Computed values

Task: estimate the r²SCAN+rVV10, at 300 K with vibrations result for α-Bi2O3 (P21/c).
Answer: vibrationally corrected r²SCAN volume at room temperature 16.41 Å³/atom
In the lab, it shows a volume of 16.51 Å³/atom (diffraction).

Task: estimate the r²SCAN, at 300 K with vibrations result for BCaO4Sc (No. 62).
Answer: vibrationally corrected r²SCAN volume at room temperature 11.69 Å³/atom
In the lab, it shows a volume of 11.65 Å³/atom (296 K, diffraction).

Task: estimate the r²SCAN, at 300 K with vibrations result for NiAs-type ScTe (P63/mmc).
Answer: vibrationally corrected r²SCAN volume at room temperature 26.00 Å³/atom